Computed values

wurtzite-derived BeN₂Si, +1.5% biaxial strain parallel to (001)
functional: r2SCAN meta-GGA
cell volume per atom: 9 Å3/atom
observed: unstrained BeN2Si (Pna21): volume 8.36 Å³/atom (diffraction)

triclinic Cs₃LiO₁₆Ti₇ (P1)
functional: r²SCAN shifted to the HSE06 gap
direct absorption edge (α = 1 μm⁻¹): 4.60 eV
calculated offset of the absorption onset above the band gap: 0.04 eV
direct absorption edge (α = 10 μm⁻¹): 4.95 eV
direct absorption coefficient at 589 nm: 0.00 per μm
η_max of an ideal 0.5 μm thick solar cell (direct transitions only): 0.0 %